Formula, Space group, System, measured, Method, Remark, Result
SnWSSe3, Pm, -, -, r2SCAN+rVV10, -, volume 24 Å3/atom
AlCrS₃, Cmc2₁, -, -, HSE, -, highest spin magnetic moment among all atomic sites 2.975 μ_B
Al₂AsSe, P4/mmm, -, -, r²SCAN, -, volume 19 Å3/atom
C₂H₈N₂O₃, Pna2₁, -, -, r2SCAN+rVV10, -, E above hull 397 meV per atom; cohesion energy 3.84 eV atom⁻¹; ρ_calc 1.41 g/cc
LaNRu₂Si₂, I4/mmm, -, -, HSE, -, computed bandgap energy 0.0 eV
PtW₅, Cmmm, -, -, r²SCAN, -, bulk modulus 312 GPa
Ca6AgGa, I4/mmm, -, -, r²SCAN, -, C_abs/V of a small sphere in water (400–700 nm) 58 μm²/μm³; C_abs/V of a small sphere in water (700–1350 nm) 5.0 μm²/μm³
BaMg₂O₈P₂, P3̄, -, -, GGA-PBEsol, -, computed bandgap energy 4.9 eV
TiNbRh2, P4/mmm, -, -, r²SCAN, -, C_abs/V of a small sphere in water (400–700 nm) 10 μm²/μm³; C_abs/V of a small sphere in water (700–1350 nm) 3.3 μm²/μm³
Hf6NO, R-3, -, -, HSE, -, computed bandgap energy 0.0 eV
Br₂I₂PbRb₂, I4/mmm, -, -, r2SCAN shifted to the HSE06 gap with spin–orbit coupling, -, zero-frequency electronic refractive index 2.03; optical permittivity ε_opt 4.11; real part of the complex refractive index at 589 nm 2.22; double refraction at long wavelengths 0.008; optical anisotropy Δn (589 nm) 0.002; direct absorption onset at α = 1 μm⁻¹ 1.76 eV
AlLa₃MnS₇, P6₃, -, -, r²SCAN, -, m*_DOS (electrons) 9.2 m₀; conduction band effective density of states N_c at 300 K 7e+20 per cm³; separation between the lowest conduction band and the next one of the same spin 0.00 eV; hole effective mass 5.2 m₀; m_h* (DOS) 7.4 m₀; effective valence band density of states (300 K) 5e+20 per cm³
FeIrSr₂, R3m, -, -, r2SCAN+rVV10, -, volume 31 Å3/atom
Cu₃Nb₂O₈, P1̄, -, "ordered moment 0.69 μB (triclinic, polar helicoidal magnetic phase, powder, for Cu, 1.6 K)", HSE, -, maximum absolute local magnetic moment on Cu (atomic-sphere integration) 0.75 μ_B; maximum absolute local magnetic moment on O (atomic-sphere integration) 0.13 μ_B
ScSe₂, C2/m, T = 300 K, -, r²SCAN, -, lattice heat conductivity 5.8 W m-1 K-1; κ_lat without phonon-isotope scattering 5.9 W m-1 K-1; lattice thermal conductivity including grain-boundary scattering (100 nm grains) 3.9 W m-1 K-1; lattice heat diffusivity 3.6 mm²/s; ρc_v 1.60 MJ/(m³ K); heat-capacity-weighted relative anharmonic linewidth (% of phonon frequency) 1.5
Ca₃SrTe₄, Cmmm, p-type carriers, -, HSE06 with spin–orbit coupling, -, thermopower at 300 K for a doping level of 1e+18 cm⁻³ 446 uV/K; thermopower at 300 K for a doping level of 1e+19 cm⁻³ 253 uV/K; thermopower at 300 K for a doping level of 1e+20 cm⁻³ 93 uV/K; thermopower at 300 K for a doping level of 1e+21 cm⁻³ 25 uV/K
BaSi–SiGe(110) interface, -, -, -, r2SCAN with HSE06 band edges, -, electron injection barrier 0.685 eV; hole injection barrier 0.349 eV
Cs2EuBr4, I4/mmm, -, -, HSE, -, computed E_g (direct) 2.98 eV
AlPd₅Sc₂, Pbam, -, -, r²SCAN, -, C_abs/V of a small sphere in water (400–700 nm) 12 μm²/μm³; C_abs/V of a small sphere in water (700–1350 nm) 4.7 μm²/μm³
Pd₃Ti₂V₄, Fmm2, applied [010]–[001] shear of +4.5%, -, r2SCAN+SOC, -, computed bandgap energy 0.0 eV
cubic pyrochlore Ca₂Ta₂O₇(100) deposited on SiO₂(001) [P4₁2₁2], -, -, -, r2SCAN+rVV10, -, minimum atom–atom distance between film and substrate 1.60 Å; dipole potential step across the interface -2.55 eV
a-Ge₅Se₃₃Te₆₂, -, -, -, r2SCAN+rVV10, a learned potential made the glass; this method failed its lab check; its conductivities tend to be low, κ_AF at 100 K 0.128 W m-1 K-1; κ_AF at 150 K 0.133 W m-1 K-1; κ_AF at 200 K 0.134 W m-1 K-1; κ_AF at 250 K 0.135 W m-1 K-1; κ_AF at 400 K 0.136 W m-1 K-1; κ_AF at 500 K 0.136 W m-1 K-1
ScAu, Pm-3m, -, -, r²SCAN, has imaginary modes, most negative phonon frequency -19 cm^-1; maximum phonon wavenumber 253 cm^-1
Ba₂ClP₇, P2₁/m, -, -, r2SCAN with spin–orbit coupling, -, 900 K thermoelectric power (TEP) without doping 100 uV/K